Simulation summary

Crystal  Symmetry  System  Method  Remark  Result  measured
LaAlGe  #109  -  PBE  doubtful  density of states within about 0.2 eV of the Fermi level 0.170 states/eV per atom  -
NiSi  #59  (001) plane strained biaxially by +1.5%, remaining dimensions unchanged  PBEsol  -  density of states within about 0.2 eV of the Fermi level 0.301 states/eV per atom; mean Fermi velocity 5.644 10⁵ m/s  -
D022 TiAl$_{3}$  #139  -  r²SCAN  -  density of states within about 0.2 eV of the Fermi level 0.403 states/eV per atom; mean Fermi velocity 5.009 10⁵ m/s; resistivity times mean free path, ρλ (mean over directions) 14.39 10⁻¹⁶ Ω m²; resistivity times mean free path, ρλ (in the basal plane) 14.04 10⁻¹⁶ Ω m²  -
WMo  #129  -  LDA  -  density of states within about 0.2 eV of the Fermi level 0.538 states/eV per atom  -
Mo  #229  -  PBEsol  -  density of states within about 0.2 eV of the Fermi level 0.621 states/eV per atom; mean Fermi velocity 7.984 10⁵ m/s; Drude plasma energy (mean over directions) 8.844 eV; resistivity times mean free path, ρλ (mean over directions) 5.858 10⁻¹⁶ Ω m²  plasma energy = 7.46 eV (Drude fit by eye to infrared optical constants); Mo (Im-3m): product of resistivity and mean free path = 7.7 10⁻¹⁶ Ω m² (film, 295 K, by Fuchs' model, Fuchs-Sondheimer fit of resistivity against thickness)
LaB$_{6}$  #221  -  LDA  -  density of states within about 0.2 eV of the Fermi level 0.117 states/eV per atom  -
Pt$_{2}$Al$_{3}$  #164  5 GPa  LDA  -  density of states within about 0.2 eV of the Fermi level 0.173 states/eV per atom  -
Ti$_{2}$RuAl  #123  -  PBEsol  -  density of states within about 0.2 eV of the Fermi level 0.969 states/eV per atom; mean Fermi velocity 2.236 10⁵ m/s; shear modulus (Hill average) 53.70 GPa; Young's modulus (Hill average) 144.9 GPa; elastic constant C11 226.4 GPa; elastic constant C12 125.9 GPa  -
VTeSe  -  sheet, two layers, turned 180°, Se over a hollow  PBE  doubtful  density of states within about 0.2 eV of the Fermi level 0.367 states/eV per atom; spin polarisation near the Fermi level -27.78 %  -
Li3Cu  Pm-3m  -  PBEsol  -  density of states within about 0.2 eV of the Fermi level 0.367 states/eV per atom; shear modulus (Hill average) 12.49 GPa; Young's modulus (Hill average) 32.61 GPa; elastic constant C11 35.51 GPa; elastic constant C12 24.10 GPa; elastic constant C44 20.96 GPa  -
D022 TaAl$_{3}$  #139  under biaxial strain of -3.6% in the (110) plane  PBE  -  density of states within about 0.2 eV of the Fermi level 0.140 states/eV per atom; Drude plasma energy (mean over directions) 1.805 eV; resistivity times mean free path, ρλ (mean over directions) 55.42 10⁻¹⁶ Ω m²; energy relative to the unstrained cell 47.29 meV/atom; mean in-plane stress, positive in tension -14.11 GPa  -
L12 Pt$_{3}$Zn  #221  -  r²SCAN  -  density of states within about 0.2 eV of the Fermi level 0.835 states/eV per atom; mean Fermi velocity 4.629 10⁵ m/s  -